Calculations on Ba4 Ge1 Pd3 (Pmm2) with DFT-r2SCAN yield a stiffness coefficient c11 of 50.4 GPa, a stiffness coefficient c12 of 22.5 GPa, a stiffness coefficient c13 of 19.7 GPa, a stiffness coefficient c22 of 50.1 GPa, a stiffness coefficient c23 of 29.4 GPa and a stiffness coefficient c33 of 32.0 GPa.
With r2SCAN+rVV10, we obtain for Fm-3m CaF2(111) on Fm-3m K2O(111) a work of interfacial separation of 0.185 J/m^2, a minimum distance across the interface d_min of 2.88 Å and a dipole-induced potential shift at the interface of -0.0588 eV.
With r2SCAN+rVV10, we obtain for a SrF₂ (111)/Sb₂Te₃ (0001) stack a work of interfacial separation of 0.245 J/m^2, a minimum distance across the interface d_min of 3.64 Å and a dipole-induced potential shift at the interface of 0.000658 eV.
Calculations on La2ScAg3Sn4 (P-4m2) with DFT-r2SCAN yield an electronic density of states N(EF) with SO coupling of 0.23 per eV per atom.
With DFT-r2SCAN, we obtain for In1 Pd1 (P6₃/mmc) (lattice fixed to that of AuIn) a N(E) within ~0.2 eV of EF of 0.360 states/eV per atom and an average vF of 8.845 10⁵ m/s.
Calculations on Al4 Nb3 Ta1 V4 (Pmm2) (+1% (001) biaxial strain) with r2SCAN+SOC yield a computed energy gap of 0.00 eV.
As measured, Hg1 S1 (F-43m) has a volume of 25.05 Å³/atom (diffraction). Calculations on Hg1 S1 (P4₂/mnm) with HISS yield a mean atomic volume of 26.7 Å³/atom.
With a dielectric-dependent hybrid with spin–orbit coupling, we obtain for the AgTa₀.₇₅Sb₀.₂₅O₃/Ca₀.₅Pb₀.₅TiO₃ interface, (001) orientation, at the in-plane lattice constant of SrTiO₃ (remark: this method failed a lab check: barrier for electrons) a band offset CBM(Ca₀.₅Pb₀.₅TiO₃) − CBM(AgTa₀.₇₅Sb₀.₂₅O₃) of -0.211 eV.
Calculations on Nb4MoGe3 (I4/mcm) with DFT-r2SCAN yield a 4d-projected electron count per Nb site in the occupied bands of 4.3, a normalized first moment of the occupied Nb 4d projected density of states about EF of -2.46 eV, a 4d-projected electron count per Mo site in the occupied bands of 5.2, a normalized first moment of the occupied Mo 4d projected density of states about EF of -2.80 eV, a 4s-projected electron count per Ge site in the occupied bands of 1.2 and a normalized first moment of the occupied Ge 4s projected density of states about EF of -9.71 eV.
Calculations on KYMo2O8 (P-3m1) with DFT-r2SCAN yield an electron eff. mass (ab plane) of 1.3 m_e and an electron effective mass along the c axis of 11 m_e.
Calculations on BaCuCmS₃ (Cmcm) with r2SCAN shifted to the HSE06 gap yield a refractive index n along [100] at λ = 589 nm of 2.68, an index of refraction along b at a wavelength of 589 nm of 2.56 and a c-axis refractive index at 589 nm of 2.68.
Calculations on Ge1 O8 Po3 (Ia3̄) with DFT-HSE06 yield a ΔEf of -1.07 eV per atom.